| compound | symmetry | case | functional | result | lab value |
|---|---|---|---|---|---|
| CdCsH5K2 | I4/mcm, no. 140 | - | r²SCAN | mean Bader basin volume V_Bader of Cs 38.0 Å^3; mean Bader basin volume V_Bader of K 23.2 Å^3; mean Bader basin volume V_Bader of Cd 25.0 Å^3; mean Bader basin volume V_Bader of H 15.2 Å^3 | - |
| IrMnZr | Imma, no. 74 | +1.5% biaxial strain in the (001) plane, other dimensions held | r²SCAN | average DOS within approximately ±0.2 eV of the Fermi level 0.848 states/eV per atom; largest local spin magnetic moment μ_spin 3.148 μB | - |
| Ge2NiRuY | I-4m2, no. 119 | - | r²SCAN | absolute value of eQV_zz/h at the germanium nucleus 29.6 MHz; highest ν_NQR(Ge) 4.77 MHz | - |
| L10 FePt | P4/mmm | at 4 GPa | GGA-PBEsol | average DOS within approximately ±0.2 eV of the Fermi level 0.633 states/eV per atom; average Fermi velocity 5.048 10⁵ m/s; spin polarization ratio near the Fermi energy -32.55 %; largest local spin magnetic moment μ_spin 2.806 μB; mL (most magnetic element) 0.060 μB | FePt (P4/mmm): ordered moment 2.8 μB (for Fe, by neutron diffraction, on a bulk sample) |
| Be2SnGePAs3 | P1 | - | r²SCAN | effective mass of electrons 0.33 mₑ | - |
| Bi2Co2ScTa | I-42d, no. 122 | - | Meep, on r2SCAN with the gap of HSE06 | WGP ER (λ = 365 nm) 40.8 dB; optical transmission through the wire-grid polarizer (WGP) at 365 nm 63 % | - |
| C12H13CdCl2N5 | P-1, no. 2 | - | r2SCAN+rVV10 | C44 6.6 GPa; C55 6.3 GPa; C66 8.6 GPa; C14 -2.3 GPa; C15 0.1 GPa; C16 -2.7 GPa | - |
| V2NiPd9 | P4/mmm | - | r²SCAN | resistivity × MFP, worst axis 21.4 ×10⁻¹⁶ Ω m² | - |